DFT results

Rh4AlZn3 intermetallic (space group Im-3m) by DFT (PBEsol) => mean linear thermal expansion coefficient at 300 K 9.853 10⁻⁶/K, mean Grüneisen parameter at 300 K 2.037, heat capacity at constant pressure at 300 K 191.20 J/(mol K), entropy at 298.15 K 240.40 J/(mol K)
rock-salt potassium iodide (KI), 4 GPa by PET-OMAD-S (machine-learned potential) => mean linear thermal expansion coefficient at 300 K 20.11 10⁻⁶/K, mean Grüneisen parameter at 300 K 1.596, heat capacity at constant pressure at 300 K 50.04 J/(mol K), entropy at 298.15 K 93.14 J/(mol K); vs measured: KI (3-layer polytype, Fm-3m) at ambient pressure: Grüneisen parameter 1.61 (from measured expansion and compressibility, Cv taken as 3R); KI (Fm-3m) at ambient pressure: linear thermal expansion coefficient 42.65 10⁻⁶/K (313 K), heat capacity 52.8 J/(mol K) (300 K), standard entropy 106.3 J/(mol K) (298.15 K, evaluated compilation)
rock-salt calcia (CaO) by DFT (PBEsol) => mean linear thermal expansion coefficient at 300 K 11.82 10⁻⁶/K, mean Grüneisen parameter at 300 K 1.600, heat capacity at constant pressure at 300 K 42.86 J/(mol K), entropy at 298.15 K 40.08 J/(mol K); vs measured: linear thermal expansion coefficient 13.8 10⁻⁶/K (273 to 1973 K), Grüneisen parameter 1.19, heat capacity 42.24 J/(mol K), standard entropy 9.5 cal/(mol K) (cubic)
rock-salt lead(II) selenide (PbSe), 6 GPa by PET-OMAD-S (machine-learned potential) => mean linear thermal expansion coefficient at 300 K 12.24 10⁻⁶/K, mean Grüneisen parameter at 300 K 1.786, heat capacity at constant pressure at 300 K 49.82 J/(mol K), entropy at 298.15 K 95.12 J/(mol K); vs measured: PbSe (Fm-3m) at ambient pressure: Grüneisen parameter 2 (powder, 298 K, thermodynamic), heat capacity 50.2 J/(mol K) (298.15 K, evaluated compilation); PbSe (NaCl type, Fm-3m) at ambient pressure: standard entropy 24.5 cal/(mol K) (298 K); PbSe (cubic, Fm-3m) at ambient pressure: linear thermal expansion coefficient 19.4 10⁻⁶/K (300 K)
Al4 As1 P3 (space group P-43m) by DFT (PBEsol) => mean linear thermal expansion coefficient at 300 K 3.144 10⁻⁶/K, mean Grüneisen parameter at 300 K 0.473, heat capacity at constant pressure at 300 K 168.40 J/(mol K), entropy at 298.15 K 182.64 J/(mol K), birefringence (extraordinary less ordinary index) 0.000
β-lead difluoride (PbF2) by DFT (PBEsol) => mean linear thermal expansion coefficient at 300 K 25.44 10⁻⁶/K, mean Grüneisen parameter at 300 K 2.573, heat capacity at constant pressure at 300 K 75.00 J/(mol K), entropy at 298.15 K 110.52 J/(mol K); vs measured: linear thermal expansion coefficient 29 10⁻⁶/K (β, 300 K), Grüneisen parameter 2.08 (fluorite, thermal expansion data), heat capacity 74.27 J/(mol K) (beta, 298.15 K), standard entropy 114.4 J/(mol K) (beta, 298.15 K)
CsCl-type LuHg (space group Pm-3m) by PET-OMAD-S (machine-learned potential) => mean linear thermal expansion coefficient at 300 K 17.17 10⁻⁶/K, mean Grüneisen parameter at 300 K 2.192, heat capacity at constant pressure at 300 K 51.06 J/(mol K), entropy at 298.15 K 107.60 J/(mol K)
Rh2AlZn (space group P4/mmm) by PET-OMAD-S (machine-learned potential) => mean linear thermal expansion coefficient at 300 K 9.945 10⁻⁶/K, mean Grüneisen parameter at 300 K 1.965, heat capacity at constant pressure at 300 K 93.20 J/(mol K), entropy at 298.15 K 113.08 J/(mol K)
rock-salt barium monoxide (BaO) by DFT (PBEsol) => mean linear thermal expansion coefficient at 300 K 15.11 10⁻⁶/K, mean Grüneisen parameter at 300 K 1.875, heat capacity at constant pressure at 300 K 48.32 J/(mol K), entropy at 298.15 K 73.70 J/(mol K); vs measured: linear thermal expansion coefficient 17.8 10⁻⁶/K (B1, 293 to 1148 K), Grüneisen parameter 1.56, heat capacity 45.31 J/(mol K) (298 K), standard entropy 70.42 J/(mol K) (298 K)
galena (lead sulphide) (PbS) (space group Fm-3m), 1 GPa by PET-OMAD-S (machine-learned potential) => mean linear thermal expansion coefficient at 300 K 19.81 10⁻⁶/K, mean Grüneisen parameter at 300 K 2.129, heat capacity at constant pressure at 300 K 50.18 J/(mol K), entropy at 298.15 K 90.04 J/(mol K); vs measured: PbS (Fm-3m) at ambient pressure: Grüneisen parameter 1.94 (298 K, from measured expansion, compressibility, heat capacity), standard entropy 91.2 J/(mol K) (298.15 K, evaluated compilation); PbS (galena, Fm-3m) at ambient pressure: linear thermal expansion coefficient 19 10⁻⁶/K (300 K), heat capacity 49.6 J/(mol K) (273 K)
zinc indium selenide (ZnIn2Se4) (space group I-4) by PET-OMAD-S (machine-learned potential) => mean linear thermal expansion coefficient at 300 K 6.793 10⁻⁶/K, mean Grüneisen parameter at 300 K 0.450, heat capacity at constant pressure at 300 K 167.72 J/(mol K), entropy at 298.15 K 281.19 J/(mol K)
antifluorite magnesium germanide (Mg2Ge) by PET-OMAD-S (machine-learned potential) => mean linear thermal expansion coefficient at 300 K 20.49 10⁻⁶/K, mean Grüneisen parameter at 300 K 1.669, heat capacity at constant pressure at 300 K 71.79 J/(mol K), entropy at 298.15 K 91.71 J/(mol K); vs measured: linear thermal expansion coefficient 15 10⁻⁶/K (300 K, quoted from Chung et al.), Grüneisen parameter 1.38 (high-temperature value, thermal expansion), heat capacity 16.62 cal/(mol K) (298 K), standard entropy 20.67 cal/(mol K) (298 K)